DFT results

crystal & symmetry & case & method & remark & highest-frequency Γ mode without LO–TO splitting [1/cm] & measured \\
\hline
WSiC2 & P-4m2 & - & GGA-PBEsol & without LO-TO splitting & 720 & - \\
zinc-blende GaAs & F-43m & +2.4% uniaxial strain along [110], other dimensions held & PET-OMAD-S (machine-learned potential) & without LO-TO splitting & 251 & unstrained GaAs (F-43m): highest zone-centre phonon 269.1 cm⁻¹ (polycrystal, 295 K, micro-Raman) \\
orthorhombic KNaTeS2 & Cmc21 & - & r²SCAN+rVV10 & without LO-TO splitting & 332 & - \\
InGaSe3 & Cc & - & r²SCAN & without LO-TO splitting & 278 & - \\
tetragonal CuGaGe2P4 & I-4 & - & r²SCAN+rVV10 & without LO-TO splitting & 399 & - \\
wurtzite ZnS & - & -1% uniaxial strain along [0001] & PET-OMat-S (machine-learned potential) & without LO-TO splitting & 330 & unstrained ZnS (F-43m): highest zone-centre phonon 277.5 cm⁻¹ (16 K, Raman scattering) \\
tetragonal TiTaMo2 & P4mm & - & EAM (force field) & without LO-TO splitting & 258 & - \\
orthorhombic PtP2H2 & Pbca & - & r²SCAN+rVV10 & without LO-TO splitting & 1972 & - \\
monoclinic SbAsO4 & P21/m & - & r²SCAN+rVV10 & without LO-TO splitting & 899 & - \\
tetragonal HfZr2AlN4 & I-4m2 & - & SevenNet-l3i5 (machine-learned potential) & without LO-TO splitting & 566 & - \\
hexagonal ReAl2 & P63/mmc & - & PET-OMat-S (machine-learned potential) & without LO-TO splitting & 436 & - \\
monoclinic Tl2Hg2ZnSe4 & C2/c & - & r²SCAN+rVV10 & without LO-TO splitting & 239 & - \\
cubic TiCl2 & Fm-3m & - & CHGNet 0.3.0 (machine-learned potential) & without LO-TO splitting & 228 & - \\
MgZnO2 & R3m & +0.75% biaxial strain in the (0001) plane & rigid-ion Morse (force field) & without LO-TO splitting & 641 & - \\
monoclinic SnPO3F & Cc & - & r²SCAN & without LO-TO splitting & 1157 & - \\
rock salt PbSe & - & -1.6% biaxial strain in the (001) plane & GGA-PBEsol & without LO-TO splitting & 74 & unstrained PbSe (NaCl type, Fm-3m): zone-centre TO phonon 44 cm⁻¹ (77 K) \\
trigonal BaMg2Sb2 & P-3m1 & - & GGA-PBEsol & without LO-TO splitting & 237 & - \\
marcasite FeS2 & Pnnm & - & GGA-PBEsol & without LO-TO splitting & 481 & highest zone-centre phonon 455 cm⁻¹ (Raman scattering) \\
W7Ta & P-4m2 & - & PET-MAD-S 1.6 (machine-learned potential) & without LO-TO splitting & 248 & - \\
rhombohedral ordered Mg0.2Cd0.2Zn0.6S & R3m & - & GGA-PBEsol & without LO-TO splitting & 390 & - \\
KMgBi & P4/nmm & - & GGA-PBEsol & without LO-TO splitting & 249 & - \\
BaSbO3 & R-3 & - & r²SCAN+rVV10 & without LO-TO splitting & 613 & BaSbO3 (breathing-distorted cubic perovskite, Fm-3m): highest zone-centre phonon 672 cm⁻¹ (powder, Raman scattering) \\
α-CsHF2 & I4/mcm & - & GGA-PBEsol & without LO-TO splitting & 1760 & - \\
rhombohedral Nb2Mo3 & R-3m & - & PET-OMat-S (machine-learned potential) & without LO-TO splitting & 240 & - \\